r2SCAN+rVV10 run on KPb₂RbS₃ (Cc, #9) finished: calculated energy gap = 2.09 eV
DFT-HSE06 run on Al₂Ru(100) surface (I4/mmm, #139), d_slab = 9.4 Å finished: calculated energy gap = 0.00 eV [expt.: bulk Al2Ru (Fddd): band gap 0.3 eV (polycrystal, 95% dense, Arrhenius fit of resistivity above 500 K)]
DFT-HSE06 run on I₄MgNa₂ (I4̄, #82) finished: calculated energy gap = 4.68 eV
HSE06@PBE run on cubic perovskite CaCsF₃ finished: calculated energy gap = 9.37 eV
DD-r2SCANH run on F₃K (R3̄m, #166) finished: calculated energy gap = 7.51 eV
GLLB-SC run on HfPtSi (F4̄3m, #216) finished: calculated energy gap = 1.66 eV
DFT-PBEsol run on fluorite-type CoSi₂ (Fm3̄m, #225), +2% axial strain along [110] at fixed cross-section finished: calculated energy gap = 0.00 eV
DFT-PBE run on Ba₃Ca₃HgSn₂ (P6̄2m, #189) finished: calculated energy gap = 0.00 eV
DFT-r2SCAN run on H₂Na₂Pd (I4/mmm, #139) finished: calculated energy gap = 0.00 eV
DFT-HSE06 run on alpha-As₂Te₃ finished: calculated energy gap = 0.63 eV [expt.: band gap 1.0 eV (298 K)]
DFT-PBEsol run on D022 Al₃Ti, under an applied pressure of 9 GPa finished: calculated energy gap = 0.00 eV [expt.: Al3Ti (phase not stated) at ambient pressure: band gap 0 eV (metallic, no gap)]
r2SCAN+rVV10 run on BiI₃Se₂Sn₂ (C2/m, #12) finished: calculated energy gap = 0.86 eV
r2SCAN+rVV10 run on BiHSr₂ (P4/nmm, #129) finished: calculated energy gap = 1.09 eV
GW (G₀W₀@PBEsol) run on Ge₂Si (C2/m, #12), +1% biaxial (001) strain at constant perpendicular cell length finished: calculated energy gap = 0.80 eV
DFT (LDA) run on Au2Bi (Fd-3m), at 6 GPa finished: calculated energy gap = 0.00 eV [expt.: Au2Bi (Fd-3m) at ambient pressure: band gap 0 eV (a metal, no gap)]
DFT-PBEsol run on rocksalt PbSe finished: calculated energy gap = 0.17 eV [expt.: band gap 0.27 eV (cubic, 300 K)]
r2SCAN+rVV10 run on CaGaMgP₂ (R3̄m, #166) finished: calculated energy gap = 0.60 eV
DFT-HSE06 run on CdTe, +3% biaxial (001) strain at constant perpendicular cell length finished: calculated energy gap = 1.34 eV [expt.: unstrained CdTe (zincblende, F-43m): band gap 1.56 eV (300 K)]
DFT-r2SCAN run on BaNa₂O₄Si (I4̄2m, #121) finished: calculated energy gap = 4.72 eV
r2SCAN+rVV10 run on Cu3TaTeSe2S (Cm) finished: calculated energy gap = 1.55 eV
GW (G₀W₀@r2SCAN) run on KLaSe₄Si (P2₁, #4), start: r²SCAN finished: calculated energy gap = 3.66 eV
DFT-HSE06 run on FOY (P3̄m1, #164) finished: calculated energy gap = 6.57 eV [expt.: FOY (R-3m): band gap 7.2 eV (powder)]
DFT-HSE06 run on LiNaO₄Te (Pmc2₁, #26) finished: calculated energy gap = 3.64 eV
PBE+D4 run on wurtzite AlN (P63mc), +1% biaxial strain in the (10-10) plane, other dimensions held finished: calculated energy gap = 4.10 eV [expt.: unstrained AlN (2H, P63mc): band gap 6.2 eV (300 K)]